With LDA, we obtain for Au2 Mg1 Sc1 (space group #225) a density of states N(E) averaged over approximately EF ± 0.2 eV of 0.495 states/eV per atom and an average Fermi velocity of 7.468 10⁵ m/s.
With PBE, we obtain for AgNiAsBr (space group R3m) (at 4.5 GPa) a density of states N(E) averaged over approximately EF ± 0.2 eV of 0.613 states/eV per atom and an average Fermi velocity of 3.474 10⁵ m/s.
With LDA, we obtain for B2 RuGa ((110) plane strained biaxially by -1%) a density of states N(E) averaged over approximately EF ± 0.2 eV of 0.854 states/eV per atom, an average Fermi velocity of 4.963 10⁵ m/s, an isotropically averaged Drude plasma energy of 7.766 eV, a direction-averaged ρλ of 5.554 10⁻¹⁶ Ω m², an E_strain of 3.695 meV/atom and a direction-averaged in-plane stress σip (positive for tension) of -4.545 GPa.
Calculations on TaW3 (space group Pm-3m) with r²SCAN yield a density of states N(E) averaged over approximately EF ± 0.2 eV of 1.289 states/eV per atom, an average Fermi velocity of 3.622 10⁵ m/s, an isotropically averaged Drude plasma energy of 6.788 eV and a direction-averaged ρλ of 5.565 10⁻¹⁶ Ω m².
Calculations on Cu1 In1 (space group #129) (same cell size and shape as TiCu) with PBE yield a density of states N(E) averaged over approximately EF ± 0.2 eV of 0.286 states/eV per atom and an average Fermi velocity of 9.865 10⁵ m/s.
With RPBE, we obtain for O3 Sr1 V1 (space group #221) (same cell size and shape as SrMoO3) a density of states N(E) averaged over approximately EF ± 0.2 eV of 0.384 states/eV per atom, a degree of spin polarisation around EF of 73.65 % and a maximum atom-resolved spin moment of 0.977 Bohr magnetons.
With SCAN, we obtain for A15 Ta3Si a density of states N(E) averaged over approximately EF ± 0.2 eV of 1.015 states/eV per atom.
Calculations on L12 ScAl3 ((111) plane strained biaxially by +1.6%) with r²SCAN yield a density of states N(E) averaged over approximately EF ± 0.2 eV of 0.315 states/eV per atom, an average Fermi velocity of 7.499 10⁵ m/s, an isotropically averaged Drude plasma energy of 5.852 eV, an ab-plane unscreened plasma frequency of 5.849 eV, a Drude plasma energy ħω_p along the c axis of 5.856 eV and a direction-averaged ρλ of 13.33 10⁻¹⁶ Ω m².
Calculations on Al1 Nb1 Ru2 (space group #225) with LDA yield a density of states N(E) averaged over approximately EF ± 0.2 eV of 0.087 states/eV per atom.
Calculations on C2 Hf1 Ta1 V1 (space group #160) with r²SCAN yield a density of states N(E) averaged over approximately EF ± 0.2 eV of 0.357 states/eV per atom, an isotropically averaged Drude plasma energy of 2.531 eV, an ab-plane unscreened plasma frequency of 2.424 eV, a Drude plasma energy ħω_p along the c axis of 2.731 eV, a direction-averaged ρλ of 25.33 10⁻¹⁶ Ω m² and a (ρλ)_ab of 27.05 10⁻¹⁶ Ω m².
Calculations on C3 Si2 Ta1 (space group #156) with PBEsol yield a density of states N(E) averaged over approximately EF ± 0.2 eV of 0.397 states/eV per atom, an arithmetic mean of the Voigt and Reuss shear moduli of 100.6 GPa, a VRH-averaged elastic modulus E of 260.9 GPa, an elastic stiffness constant C11 of 415.1 GPa, an elastic stiffness constant C12 of 124.2 GPa and an elastic stiffness constant C13 of 102.4 GPa.
With PBEsol, we obtain for Cd1 Ti2 (space group #139) ((001) plane strained biaxially by +0.8%) a density of states N(E) averaged over approximately EF ± 0.2 eV of 0.660 states/eV per atom, an average Fermi velocity of 2.766 10⁵ m/s, an isotropically averaged Drude plasma energy of 3.270 eV, a Drude plasma energy ħω_p along the c axis of 3.212 eV, a direction-averaged ρλ of 16.49 10⁻¹⁶ Ω m² and a (ρλ)_ab of 14.57 10⁻¹⁶ Ω m².
With r²SCAN, we obtain for Al1 C1 Nb1 Ti1 (space group #187) ((0001) plane strained biaxially by +1.6%) a density of states N(E) averaged over approximately EF ± 0.2 eV of 0.347 states/eV per atom, an E_strain of 7.756 meV/atom and a direction-averaged in-plane stress σip (positive for tension) of 5.349 GPa.
With PBEsol, we obtain for AlB2-type YB2 (-3.6% biaxial strain parallel to (0001), zero out-of-plane strain) a density of states N(E) averaged over approximately EF ± 0.2 eV of 0.382 states/eV per atom, an average Fermi velocity of 5.639 10⁵ m/s, an isotropically averaged Drude plasma energy of 5.640 eV, an ab-plane unscreened plasma frequency of 5.984 eV, a Drude plasma energy ħω_p along the c axis of 4.881 eV and a direction-averaged ρλ of 9.911 10⁻¹⁶ Ω m².
With PBE+SOC, we obtain for L12 TiRh3 a density of states N(E) averaged over approximately EF ± 0.2 eV of 0.921 states/eV per atom and an average Fermi velocity of 3.961 10⁵ m/s.
With r²SCAN, we obtain for Ag2 Cu1 In1 (space group #119) a density of states N(E) averaged over approximately EF ± 0.2 eV of 0.273 states/eV per atom, an arithmetic mean of the Voigt and Reuss shear moduli of 22.26 GPa, a VRH-averaged elastic modulus E of 62.26 GPa, an elastic stiffness constant C11 of 112.0 GPa, an elastic stiffness constant C12 of 94.59 GPa and an elastic stiffness constant C13 of 98.51 GPa.
With LDA, we obtain for Ag2 Al1 Y1 (space group #225) a density of states N(E) averaged over approximately EF ± 0.2 eV of 0.360 states/eV per atom and an average Fermi velocity of 6.721 10⁵ m/s.
Calculations on Ag1 N1 Zn1 (space group #216) with r2SCAN+rVV10 yield a density of states N(E) averaged over approximately EF ± 0.2 eV of 0.163 states/eV per atom and an average Fermi velocity of 2.614 10⁵ m/s.
Calculations on gamma-MoC (space group #187) (external pressure of 20 GPa) with r²SCAN yield a density of states N(E) averaged over approximately EF ± 0.2 eV of 0.185 states/eV per atom, an average Fermi velocity of 6.170 10⁵ m/s, an isotropically averaged Drude plasma energy of 4.400 eV, an ab-plane unscreened plasma frequency of 4.582 eV, a Drude plasma energy ħω_p along the c axis of 4.011 eV and a direction-averaged ρλ of 16.43 10⁻¹⁶ Ω m².
Calculations on Nb1 Ru1 Ta1 W1 (space group #216) with PBEsol yield a density of states N(E) averaged over approximately EF ± 0.2 eV of 0.510 states/eV per atom, an average Fermi velocity of 3.331 10⁵ m/s, an arithmetic mean of the Voigt and Reuss shear moduli of 120.3 GPa, a VRH-averaged elastic modulus E of 313.2 GPa, an elastic stiffness constant C11 of 464.1 GPa and an elastic stiffness constant C12 of 163.1 GPa.
With revPBE, we obtain for LaIrSi3 (space group I4mm) a density of states N(E) averaged over approximately EF ± 0.2 eV of 0.324 states/eV per atom.
With PBE, we obtain for the Ti(10-10) surface (space group #191) (film thickness 5.1 Å) a density of states N(E) averaged over approximately EF ± 0.2 eV of 1.947 states/eV per atom.
With SCAN, we obtain for Ga1 In2 P3 (space group #164) a density of states N(E) averaged over approximately EF ± 0.2 eV of 0.470 states/eV per atom.
Calculations on C3 Nb2 Ta1 (space group #8) (same cell size and shape as TaNb2N3) with PBE yield a density of states N(E) averaged over approximately EF ± 0.2 eV of 0.743 states/eV per atom.
Calculations on Cu3P (space group P63/mmc) with PBEsol yield a density of states N(E) averaged over approximately EF ± 0.2 eV of 0.077 states/eV per atom.
Calculations on the (110) surface of B2 NiAl (space group Pm-3m) (18.2 Å film) with PBEsol yield a density of states N(E) averaged over approximately EF ± 0.2 eV of 0.452 states/eV per atom.
With PBEsol, we obtain for D022 TaGa3 ((001) plane strained biaxially by +1.2%) a density of states N(E) averaged over approximately EF ± 0.2 eV of 0.212 states/eV per atom, an E_strain of 4.520 meV/atom and a direction-averaged in-plane stress σip (positive for tension) of 3.719 GPa.
In the lab, unstrained Cu (Fm-3m) shows a plasma energy of 8.8 eV (Drude fit to optical data), a plasma energy of 9.04 eV (unscreened Drude value) and a plasma energy of 8.8 eV (by fitting optical data). Calculations on Cu (space group #225) (ε = +3% along [111], all other strain components zero) with PBEsol yield a density of states N(E) averaged over approximately EF ± 0.2 eV of 0.303 states/eV per atom, an average Fermi velocity of 10.79 10⁵ m/s, an isotropically averaged Drude plasma energy of 8.944 eV, an ab-plane unscreened plasma frequency of 8.959 eV, a Drude plasma energy ħω_p along the c axis of 8.916 eV and a direction-averaged ρλ of 6.665 10⁻¹⁶ Ω m².
With PBE, we obtain for C2 Hf1 Nb1 (space group #164) (same cell size and shape as TaNbC2) a density of states N(E) averaged over approximately EF ± 0.2 eV of 0.322 states/eV per atom and an average Fermi velocity of 5.384 10⁵ m/s.
Experiment gives ZrN (Fm-3m) a plasma energy of 7.35 eV (film, 295 K, Drude-Lorentz fit to published optical spectra). With r²SCAN, we obtain for cubic ZrN a density of states N(E) averaged over approximately EF ± 0.2 eV of 0.323 states/eV per atom, an average Fermi velocity of 10.49 10⁵ m/s, an isotropically averaged Drude plasma energy of 8.923 eV and a direction-averaged ρλ of 6.657 10⁻¹⁶ Ω m².
With r²SCAN, we obtain for Si1 W1 (space group #221) a density of states N(E) averaged over approximately EF ± 0.2 eV of 1.048 states/eV per atom and an average Fermi velocity of 4.649 10⁵ m/s.
With PBEsol, we obtain for the B2 Fe1 Ni1(010) surface (space group #38) (film thickness 7.1 Å) a density of states N(E) averaged over approximately EF ± 0.2 eV of 0.589 states/eV per atom, a degree of spin polarisation around EF of -21.72 % and a maximum atom-resolved spin moment of 1.940 Bohr magnetons.